Crystal & Space group & Case & Method & Remark & Result & measured \\
\hline
YVS$_{4}$ & P-1 & - & PET-OMat-S+D3(BJ) (machine-learned potential) & - & B$_{0}$ 22 GPa & - \\
C$_{17}$H$_{15}$BrF$_{3}$NO$_{3}$ & P2$_{1}$ & - & r2SCAN+rVV10 & - & number of electrons in occupied 2p states per N atom 1.9; centroid of the occupied N 2p PDOS (E$_{VBM}$ = 0) -7.90 eV; number of electrons in occupied 4p states per Br atom 5.0; centroid of the occupied Br 4p PDOS (E$_{VBM}$ = 0) -1.93 eV; number of electrons in occupied 2p states per F atom 5.2; centroid of the occupied F 2p PDOS (E$_{VBM}$ = 0) -5.87 eV & - \\
ZrTi2CuN & P4/mmm & - & r²SCAN & metallic, and in good metals electrons carry most of the heat & bulk-to-shear modulus ratio 1.95; speed of sound (longitudinal) 6.87 km s⁻¹; speed of sound (transverse waves) 3.79 km s⁻¹; mean sound velocity v$_{m}$ 4.23 km s⁻¹; characteristic Debye temperature Θ 514 K; glass limit of κ$_{lat}$ 1.3 W/mK & - \\
downeyite (SeO$_{2}$) & - & - & B3LYP & - & formation energy from the elements -0.61 eV atom⁻¹ & formation enthalpy = -0.77867 eV/atom (298.15 K, weighted mean of three determinations, combustion calorimetry) \\
Zn$_{3}$WN$_{4}$(110) surface & Pmn2$_{1}$ & top layer Zn, then N and Zn & r²SCAN & - & shift of the outer Zn atoms toward the vacuum, relative to the slab midplane -0.29 angstrom & - \\
SrCa3O4 & Pm-3m & Ca vacancy & r2SCAN with HSE06 band edges & - & unpaired-spin count for q = -1 1; unpaired-spin count for q = -2 0.00 & - \\
ErRhIn & P-62m & - & r²SCAN & - & plasma frequency 3.38 eV; rms electron group velocity at E$_{F}$ 4.01 ×10⁵ m/s; ρλ 18.7 ×10⁻¹⁶ Ω m²; minimum unscreened plasma frequency 2.89 eV; maximum Drude plasma frequency 4.19 eV; product of resistivity and electron mean free path along the most favourable axis 12.3 ×10⁻¹⁶ Ω m² & - \\
Sn3PbO8 & Pm & +1% biaxial strain in the (001) plane & MACE-MPA-0 (machine-learned potential) & - & average volume per atom 13.0 A^3/atom & - \\
Sr$_{2}$Zn$_{2}$As$_{3}$ & C2/m & neutral As vacancy, site 4i at 0.43 0 0.38, As-rich & r²SCAN & - & formation energy 1.76 eV & - \\
AgSbF6 & Ia-3 & holes & HSE06 + SOC & The holes are so heavy that they may hop rather than move in bands, which the calculation assumes & maximum S²σ/τ at 300 K 6.5 ×10¹⁰ W/(m K² s); maximum S²σ/τ at 600 K 5.9 ×10¹⁰ W/(m K² s); maximum S²σ/τ at 900 K 5.0 ×10¹⁰ W/(m K² s) & - \\
KNaHgSe$_{2}$ & P2/c & - & r2SCAN + SOC & - & VB spin splitting 0.00 meV; spin-splitting parameter α of the valence band 0.00 eV Å; spin splitting Δ$_{CB}$ 0.00 meV; CB spin-splitting coefficient α 0.00 eV Å & - \\
Na$_{2}$Ca$_{2}$N & P-3m1 & - & phonons alone in PBEsol, at 300 K & - & electron mean free path at 300 K 26.4 nm & - \\
BaHfOS$_{2}$ & P4/mmm & n-type conduction & r2SCAN + SOC & - & thermopower at 900 K for a doping level of 1e+18 cm⁻³ -543 uV/K; thermopower at 900 K for a doping level of 1e+19 cm⁻³ -346 uV/K; thermopower at 900 K for a doping level of 1e+20 cm⁻³ -166 uV/K & - \\
P4/nmm NdOCl(001) on Fm-3m MgO(100) & - & - & r2SCAN+rVV10 & - & ideal work of separation (W$_{sep}$) 0.33 J m⁻²; smallest cross-interface atomic separation 2.88 angstrom; interfacial dipole shift -0.21 eV & - \\
cubic HfO$_{2}$(110)/orthorhombic YAlO$_{3}$(100) & - & - & r2SCAN+rVV10 with HSE06 band edges & - & hole barrier from the film into the substrate 1.45 eV; electron barrier from the substrate into the film -0.478 eV & - \\
BaCoZnAs$_{2}$ & I-4m2 & u: 5.9, j: 0.75, double counting: fixed, bands: r2scan, kelvin: 600 & r2SCAN+DMFT at 600 K with U = 5.9 eV, J = 0.75 eV and a fixed double counting & - & smaller of the magnetic-ion shares of the valence and conduction band edge states in DMFT, taken as 0 when no gap exists or a wide band sets it 0.00 % & - \\
ZrO$_{2}$ & C2/m & - & HSE & - & computed E$_{gap}$ 6.03 eV & ZrO2 (phase not stated): band gap = 5.7 eV (approximate) \\
C$_{6}$H$_{4}$S$_{4}$ & P2$_{1}$/c & - & r2SCAN + SOC & - & VB spin splitting 0.00 meV; spin-splitting parameter α of the valence band 0.00 eV Å; spin splitting Δ$_{CB}$ 0.00 meV; CB spin-splitting coefficient α 0.00 eV Å & - \\
Ti(0001) on a rock salt-structured KBr(110) substrate & - & - & r2SCAN+rVV10 with HSE06 band edges & - & n-type Schottky barrier 0.93 eV & - \\
Pt & I4/mmm & - & r²SCAN & - & room-temperature resistivity 5.0 μΩ cm & Pt (face-centered cubic, Fm-3m): resistivity = 10.6 μΩ cm \\
SiO$_{2}$(100) (I-42d)/cubic CdSe(110) junction & - & - & r2SCAN+rVV10 & - & smallest cross-interface atomic separation 1.83 angstrom & - \\
CaAgGa$_{6}$ & P4/mmm & - & r²SCAN & - & density 5.98 g/cm3; E$_{hull}$ (compound itself excluded from the hull) 20 meV atom⁻¹; crystal binding energy relative to isolated atoms 2.99 eV atom⁻¹; density of states at the Fermi level 0.26 per eV per atom & - \\
zincblende MgS & - & - & r²SCAN & - & average volume per atom 22.7 A^3/atom & MgS (Fm-3m): volume = 17.61 Å³/atom (diffraction) \\
LaAlO$_{3}$ & - & B hopping between interstitial positions, rhombohedral, charge state +3 & r²SCAN & this method missed its lab check & migration energy within the (0 0 1) plane 1.64 eV & - \\